YAB (YAl3(BO3)4) (R32): theory against experiment

Highest zone-center phonon (calculated without LO-TO splitting): calculated: r2SCANh 1367 cm⁻¹; r2SCAN 1351 cm⁻¹ | measured: 1353 cm⁻¹ (powder, IR absorption in KBr)
C11: calculated: rev-vdW-DF2 388 GPa; LDA 419 GPa; r2SCAN+rVV10 422 GPa; r2SCAN+D4 424 GPa; PBEsol 397 GPa; PBE0 417 GPa; vdW-DF3-opt2 391 GPa; r2SCANh 426 GPa; BLYP 371 GPa; revPBE 367 GPa; SCAN 426 GPa; r2SCAN 418 GPa; HSE06+D3 432 GPa; HSE06 417 GPa | measured: 404.7 GPa (295 K, ultrasonic pulse-echo)
Volume: calculated: HSEsol 8.81 Å³/atom; BLYP 9.43 Å³/atom; LDA 8.74 Å³/atom; PBE0 8.97 Å³/atom; vdW-DF2 9.5 Å³/atom; PBEsol 9 Å³/atom; PBE+D3 9.09 Å³/atom; HSE06 8.97 Å³/atom; r2SCAN 8.99 Å³/atom; revPBE 9.42 Å³/atom; PBE 9.25 Å³/atom; PET-OMat-S (machine-learned potential) 9.239 Å³/atom; BEEF-vdW 9.28 Å³/atom; revPBE+D3 9.11 Å³/atom | measured: 9.03 Å³/atom (diffraction); 9.02 Å³/atom (diffraction)
Lattice constant a: calculated: optB86b-vdW 9.334 Å; r2SCAN 9.286 Å; revPBE 9.404 Å; r2SCAN0 9.233 Å; HSE06+D3 9.237 Å; PBE0 9.27 Å; PBE 9.359 Å; r2SCAN+D3 9.271 Å; revPBE+D3 9.335 Å; rVV10 9.374 Å; BEEF-vdW 9.363 Å; vdW-DF2 9.428 Å; PBEsol 9.3 Å; LDA 9.227 Å | measured: 9.295 Å; 9.288 Å (huntite); 9.287 Å (X-ray powder diffraction); 9.293 Å (diffraction)
Density: calculated: PBE 3.64 g/cm³; r2SCAN+rVV10 3.76 g/cm³; r2SCAN 3.74 g/cm³; r2SCANh 3.77 g/cm³; HSE06 3.747 g/cm³ | measured: 3.72 g/cm³ (huntite type, single crystal); 3.7 g/cm³
C13: calculated: RPBE 77.9 GPa; optB86b-vdW 94.7 GPa; PBE 87.3 GPa; rVV10 91.3 GPa; LDA 107 GPa; HSE06+D3 104 GPa; SCAN 100 GPa; r2SCAN 98.5 GPa; HSE06 97.2 GPa; revPBE 80.2 GPa; vdW-DF2 82 GPa; PBEsol 97.2 GPa; vdW-DF-cx 96 GPa; PBE0 97.4 GPa | measured: 97.5 GPa (295 K, ultrasonic pulse-echo)
Debye temperature: calculated: revPBE 745 K; HSEsol 788 K; HSE06 790 K; PBEsol 748 K; PBE0 790 K; r2SCAN+D4 785 K; BEEF-vdW 755 K; r2SCAN 786 K; optB86b-vdW 725 K; r2SCAN+D3 784 K; PBE 750 K; B3LYP 791 K; LDA 755 K; RPBE 743 K | measured: 820 K (calorimetric, approximate value, from 1.5-25 K data, specific heat)
Lattice constant c: calculated: rev-vdW-DF2 7.243 Å; revPBE+D3 7.24 Å; PBEsol 7.209 Å; B3LYP 7.309 Å; HSE06 7.234 Å; vdW-DF2 7.408 Å; LDA 7.115 Å; PBE0 7.235 Å; SCAN 7.209 Å; revTPSS 7.234 Å; LAK 7.281 Å; PBE 7.315 Å; r2SCAN 7.224 Å; r2SCAN+D4 7.2 Å | measured: 7.243 Å (X-ray powder diffraction); 7.23 Å (huntite-type trigonal, 300 K, hexagonal setting, powder X-ray diffraction); 7.231 Å (huntite-type trigonal, single crystal, 296 K, hexagonal setting, single-crystal X-ray diffraction)
Heat capacity at 300 K: calculated: r2SCAN 294 J/(K mol YAl3(BO3)4); r2SCAN, quasi-harmonic to first order, at constant pressure, with the electrons' part, if any 294 J/(K mol YAl3(BO3)4) | measured: 274 J/(mol K) (heat capacity, single crystal, 298 K)
C44: calculated: HSE06 74.5 GPa; rev-vdW-DF2 68.6 GPa; r2SCAN+D3 76.6 GPa; PBE 66.5 GPa; BLYP 65.7 GPa; PBEsol 69.3 GPa; r2SCAN0 80.2 GPa; PBE0 74.5 GPa; BEEF-vdW 69 GPa; HSE06+D3 77.3 GPa; vdW-DF-cx 72.7 GPa; LDA 73.5 GPa; B3LYP 72.7 GPa; r2SCAN 75.4 GPa | measured: 74.9 GPa (295 K, ultrasonic pulse-echo)